Calculated properties

X1-lanthanum oxyorthosilicate was studied in an estimate of Ce³⁺'s light (r²SCAN+U ΔSCF and a learned potential's force constants, scaled to measurement), where its estimated Ce³⁺ 5d→4f emission energy equals 3.31 eV.